Calculations on holes in BaTa2O6 [Pbam] with HSE06+SOC yield a maximum PF/τ at 300 K of 14 ×10¹⁰ W/(m K² s), a maximum PF/τ at 600 K of 31 ×10¹⁰ W/(m K² s) and a maximum PF/τ at 900 K of 43 ×10¹⁰ W/(m K² s). Calculations on Fe5Co2Pd5 [P4/mmm] with r²SCAN yield a largest site-resolved magnetic moment of 3.57 μ_B, a spontaneous magnetization of 1.53 T, an absolute DOS spin polarization at E_F of 50 % and a min(E_non-FM) − E_FM of 19 meV per magnetic atom. With r²SCAN, we obtain for a (111)-oriented δ-Ti3Hg surface [Pm-3m] (top layer Ti3Hg, then Ti3Hg) a γ_surf of 1.79 J m-2. With r2SCAN+rVV10, we obtain for Ca2PbUS6 [R3] an EFG V_zz (Pb) of 4.29 ×10²¹ V/m² and a η_Q(Pb) of 0.00. With r²SCAN, we obtain for Sr10O(PO4)6 [P3] a theoretical E_g of 3.25 eV. Calculations on umangite (Cu3Se2) with r²SCAN yield a spontaneous magnetization of 0.073 T and a P(E_F) of -25 %. Calculations on BiNbO4 [C2/c] with r²SCAN yield an effective mass of holes at 8° to the bc-plane normal of 0.68 m₀, a b-axis hole mass m_h,b of 1.2 m₀ and a m* of holes at 8° from the c-axis of 13 m₀. Calculations on NaPbYCl6 [P-31c] with r2SCAN+rVV10 yield a formation enthalpy of -2.14 eV per atom. Calculations on K2Cu(CO3)2 [Fdd2] with r²SCAN yield a formation enthalpy of -1.61 eV per atom. Calculations on BaMgNF [P4/nmm] with GGA-PBEsol yield a softest optical mode frequency at q = 0 (negative if unstable) of 42.14 cm^-1, a mean electronic dielectric constant ε_∞ of 4.664, a static refractive index n(0) averaged over directions of 2.160 and an extraordinary minus ordinary refractive index of -0.084. Calculations on Zr3NbAl2C2 [P-6m2] with MACE-MPA-0 (machine-learned potential) yield a speed of sound (shear waves, polycrystal) of 3.812 km s⁻¹ and a Debye temperature from elastic constants of 493.8 K. Experiment gives N2 (Pa-3) an optical gap of 8.5 eV (film, 6 K, VUV absorption). With GW (G0W0 from HSE06), we obtain for N [R-3c] (at 2 GPa) a theoretical E_g of 13.04 eV. With r²SCAN, we obtain for Sc5AuGa4 [P4/mmm] a free-carrier plasma energy without interband screening of 3.09 eV, a minimum Drude plasma frequency over polarization directions of 1.74 eV, an energy of the lowest plasmon mode of 13.85 eV, a −ε′/ε″ (633 nm) of 0.09, a total solar absorptance of an opaque surface of 41 % and a VLT (10 nm film) of 22 %. Calculations on Ca2CdTeO6 [P21/c] with r2SCAN+U, scaled to measurement yield a photoluminescence (PL) emission energy of divalent manganese from r2SCAN with a Hubbard U correction of 2.06 eV. Calculations on Al0.25Ga0.75Sb/InAs on GaSb(001) with HSE06+SOC yield a band offset CBM(InAs) − CBM(Al0.25Ga0.75Sb) of -1.090 eV, a band offset VBM(Al0.25Ga0.75Sb) − VBM(InAs) of 0.473 eV, a theoretical band gap of Al0.25Ga0.75Sb of 0.880 eV and a theoretical band gap of InAs of 0.263 eV. With r2SCAN+rVV10, we obtain for tin selenide (010) [Cmcm] deposited on InGaO3(11-20) an interface separation energy of 0.966 J m-2, a shortest interatomic distance across the interface of 2.30 Å and a dipole-induced potential shift at the interface of 0.106 eV. With r²SCAN, we obtain for Cr2MnC2 [Cmcm] a number of electrons in occupied 3d states per Cr atom of 5.1, a chromium 3d band centre (filled states only, Fermi level at zero) of -2.99 eV, a number of electrons in occupied 3d states per Mn atom of 5.5, a manganese 3d band centre (filled states only, Fermi level at zero) of -3.14 eV, a number of electrons in occupied 2p states per C atom of 3.3 and a carbon 2p band centre (filled states only, Fermi level at zero) of -5.26 eV. Calculations on ScWMoO6 [P-31c] (at 600 K) with r2SCAN+U yield a frequency below which phonons contribute 50% of κ_L in 100 nm grains of 74 cm^-1 and a frequency below which phonons contribute 90% of κ_L in 100 nm grains of 227 cm^-1. Experiment gives Fe2O(PO4) (Pnma) an ordered moment of 4.22 μB (for Fe, the larger of two iron sites, at 12.1 K). With r2SCAN+U, we obtain for Fe2O(PO4) [Pnma] a maximum sphere-projected spin moment of 3.89 μ_B, a mean spin splitting ⟨ΔE_s⟩ of the filled bands (topmost 1 eV) of 0.005 eV, a splitting between spin-up and spin-down bands averaged over the bottom 1 eV of empty states of 0.005 eV and an energy change from the most favourable altermagnetic order to the most favourable competing order of 12 meV per magnetic atom. Calculations on LiPd3Ga [Cmcm] with r²SCAN yield an ε′(633 nm) of -8.0 and a dielectric loss factor ε″ at 633 nm wavelength of 13. Calculations on a small electron polaron in Cu2Al2SeS3 [C2] with r²SCAN (remark: no self-trapped carrier was found) yield a self-trapping energy E_ST of 0.00 eV. With r²SCAN, we obtain for LaMg2Pd2 [I4/mmm] a G of 19.0 GPa, a Young's modulus of 52.4 GPa, a lateral contraction ratio ν of 0.38, a ρ_calc of 6.19 g/cm³, an incompressibility K of 73.7 GPa and an A^U of 0.26. With RPBE, we obtain for a (100)-oriented MgMnGe surface [P4/nmm] (slab: large) an energy of nitrogen adsorption with the revised Perdew–Burke–Ernzerhof (RPBE) functional of -0.48 eV. With HSE, we obtain for PtAgCuAl5 [P3m1] (remark: doubtful: it includes the strain energy of another functional's geometry) a formation enthalpy of -0.36 eV per atom.